According to DFT (r2SCAN), HgIn2Se4 (I-4) has a m*_DOS,e of 0.13 m0, a smallest principal value of the conduction-band effective mass tensor of 0.12 m0, an effective electron mass m_n* in the direction of largest mass of 0.16 m0, an interband spacing to the next-higher band at the electron band edge of 1.99 eV, a m*_DOS,h of 1.58 m0 and a smallest principal effective mass of holes of 0.71 m0.
According to DFT-PBE, Be10ZnCdO12 (P1, triclinic) has a ΔE_f of -2.36 eV/atom.
At the r2SCAN, of the electrons alone, at long wavelengths level, TeO2 (P3221, trigonal) shows a refractive index n of 2.140 and a birefringence of 0.278. Experimentally, TeO2 (P41212) has a refractive index of 2.26 (at 633 nm). Experimentally, TeO2 (tellurite, Pbca) has a size of the birefringence of 0.35 (single crystal, at 671 nm).
According to SevenNet-l3i5 (machine-learned potential), VSe (P63/mmc) (on the lattice of NiSe) has a softest optical mode frequency at q = 0 (negative if unstable) of 118.2 cm-1.
According to r2SCAN+rVV10, Rb3I2 (R-3m, rhombohedral) has a calculated band gap E_g of 0.00 eV.
According to DFT (r2SCAN), Sb2(AsO4)(PO4) (P21/m) has a crystallographic density D_x of 4.50 g cm⁻³, a signed distance to the hull of all other phases (positive above) of 18 meV/atom and a cohesive energy per atom of 4.53 eV/atom.
According to DFT (r2SCAN), Zn4P2Se (I-4m2, tetragonal) has a signed distance to the hull of all other phases (positive above) of 49 meV/atom.
At the DFT (r2SCAN) level, LaBi2O4Br (P4/mmm, tetragonal) shows a net spin moment of 0.00 μB/atom.
According to hybrid DFT (HSE06), YAlTe3 (R3m, rhombohedral) has a calculated band gap E_g of 1.19 eV.
At the SCAN level, TbAs (Fm-3m) (-1.5% biaxial strain in the (001) plane) (remark: doubtful: it includes the strain energy of another functional's geometry) shows a total energy per atom referenced to zero strain of 17.98 meV/atom.
According to hybrid DFT (HSE06), CsCu2IBr2 (P21/m) has a calculated smallest direct band-gap energy E_g,dir of 3.30 eV.
According to DFT-PBEsol, hcp Cd (+1.6% uniaxial strain along [0001], other dimensions held) has a softest optical mode frequency at q = 0 (negative if unstable) of 34.83 cm-1, an e-ph resistivity at 300 K (I ∥ ab) of 11.38 uOhm cm, a phonon contribution to the c-axis resistivity at 300 K of 18.26 uOhm cm, a λ_ep of 0.795 and an electron mean free path (EMFP) at 300 K of 9.691 nm. Experimentally, unstrained Cd (P63/mmc) has a resistivity of 6.8 μΩ cm (in the basal plane, 298 K) and a resistivity of 7.79 μΩ cm (single crystal, along c, at normal temperature). Experimentally, unstrained Cd (hcp, P63/mmc) has an electron–phonon coupling constant of 0.38.
At the DFT-PBEsol level, RhAuZn2 (P4/mmm) shows an intrinsic (phonon-limited) resistivity along the easy transport direction at 300 K of 6.05 uOhm cm, a ρ_max/ρ_min over crystal directions of 1.27, a ρ_ph(77 K) from Ziman's resistivity formula of 1.29 uOhm cm, a relative temperature coefficient of the electron-phonon resistivity, d(ln ρ)/dT, at 300 K of 0.35 % per K, a Drude scattering time τ at 300 K of 30.2 fs and a Drude plasma frequency ω_p from PBEsol of 4.79 eV.
At the r2SCAN+rVV10 level, alpha-Ca3N2 shows a crystallographic density D_x of 2.68 g cm⁻³, a signed distance to the hull of all other phases (positive above) of -67 meV/atom and a cohesive energy per atom of 4.25 eV/atom. Experiment gives it a density of 2.63 g/cm³ (288 to 298 K).
According to HSE06@PBE, KLiNb2O6 (R3m, rhombohedral) (-1.6% biaxial strain in the (0001) plane) has a calculated smallest valence-to-conduction band gap at the same k-point of 3.964 eV.
According to a calculation of effective masses (r2SCAN on HSE06's structure, without spin-orbit coupling), scheelite HfGeO4 has a mean hole effective mass m_h* of 3.27 m0, a m*_DOS,e of 2.62 m0, a smallest principal value of the conduction-band effective mass tensor of 0.70 m0, an effective electron mass m_n* in the direction of largest mass of 2.30 m0, an interband spacing to the next-higher band at the electron band edge of 0.77 eV and a m*_DOS,h of 9.67 m0.
At the DFT (r2SCAN) level, TiSi3C4 (P-4m2) (+2% biaxial strain in the (001) plane) shows an average volume per atom of 11.3 Å3/atom.
According to DFT (r2SCAN), GaHf11N12 (Amm2, orthorhombic) has a crystallographic density D_x of 11.73 g cm⁻³, a signed distance to the hull of all other phases (positive above) of 78 meV/atom, a cohesive energy per atom of 7.18 eV/atom and a Fermi-level density of states of 0.25 per eV per atom.
At the r2SCAN+rVV10 level, Zr4HCl4 (R3m, rhombohedral) (remark: the magnetic order is undecided) shows a maximum local moment m_max of 0.08 μ_B, a μ_0M of 0.03 T, a Fermi-level spin polarization magnitude of 5 % and a ferromagnetic stabilization energy relative to the lowest competing magnetic order of 3 meV per magnetic atom.
At the r2SCAN with independent particles and HSE06's gap, at 589 nm level, Hg6TaTe4F9 (R3) shows a birefringence at 589 nm (if below the direct band gap) of 0.011 and a refractive index at 589 nm (for photon energies below the direct gap) of 2.10.
According to r2SCAN+rVV10, NaTlTe (P4/nmm) has an average volume per atom of 31.7 Å3/atom.
At the DD-r2SCANH with spin-orbit coupling level, PbSb2S4 (R-3m, rhombohedral) shows a calculated band gap E_g of 0.77 eV. When PbSb2S4 (zinkenite, orthorhombic) is measured, the band gap is 1.13 eV (300 K, photoconductivity spectra).
At the DFT-PBEsol level, rock-salt YS shows an a-axis lattice constant of 5.458 Å, a crystallographic density D_x of 4.942 g cm⁻³, an average nearest-neighbor distance of 2.729 Å and an average distance between S and its 6 nearest neighbours of 2.729 Å. Experimentally, it has a = 5.492 Å and a density of 4.95 g/cm³ (cubic, theoretical density).
According to DFT (r2SCAN), ZnIn2Se2S2 (C2) has an effective hole mass m_h* along the direction of largest mass of 4.78 m0, a separation ΔE between the top valence band and the next lower band at the hole band edge of 0.20 eV, a closest approach in energy of the next band to the lowest conduction band in the vicinity of the CBM of 1.37 eV and a closest approach in energy of the top valence band to the next lower band around the VBM of 0.12 eV.
At the DFT (r2SCAN) level, Ta2VB4C (R-3m, rhombohedral) shows a ΔE_f of -0.72 eV/atom.
At the DFT-PBE level, TlFeCl4 (Pmn21, orthorhombic) shows a crystallographic density D_x of 3.19 g cm⁻³ and a cohesive energy per atom of 3.06 eV/atom.
At the DFT (r2SCAN) level, CaPdPo (F-43m, cubic) shows an average volume per atom of 26.1 Å3/atom.
At the DFT (r2SCAN) level, LiMnSi2O6 (C2/c, monoclinic) shows a maximum local moment m_max of 3.23 μ_B, a μ_0M of 0.00 T and a ferromagnetic stabilization energy relative to the lowest competing magnetic order of -5.3 meV per magnetic atom.
According to DFT (r2SCAN), MnCoRuGe (F-43m, cubic) has a crystallographic density D_x of 9.36 g cm⁻³, a signed distance to the hull of all other phases (positive above) of 58 meV/atom, a cohesive energy per atom of 4.79 eV/atom and a Fermi-level density of states of 0.34 per eV per atom.
At the DFT (r2SCAN) level, a titanium-on-aluminum substitution in ScAl2Ga3As6 (P31m, trigonal) (1 in 6) (remark: doubtful: it includes the strain energy of another functional's geometry) shows a substitution energy of 0.83 eV.
According to r2SCAN+rVV10, KOH (Cmc21, orthorhombic) has a crystallographic density D_x of 2.35 g cm⁻³, a signed distance to the hull of all other phases (positive above) of -185 meV/atom and a cohesive energy per atom of 3.52 eV/atom. Experiment gives KOH (P21/m) a cohesive energy of 980.82 kJ/mol (enthalpy of atomisation at 298 K). Experiment gives KOH (α, P21/m) a density of 2.12 g/cm³ (298 K).
According to DFT (LDA), a freestanding sheet of GeSe (-3% biaxial strain in its plane) has a total energy per atom referenced to zero strain of 19.52 meV/atom and an average in-plane stress σ_2D (+ tensile, − compressive) of -2.847 N/m.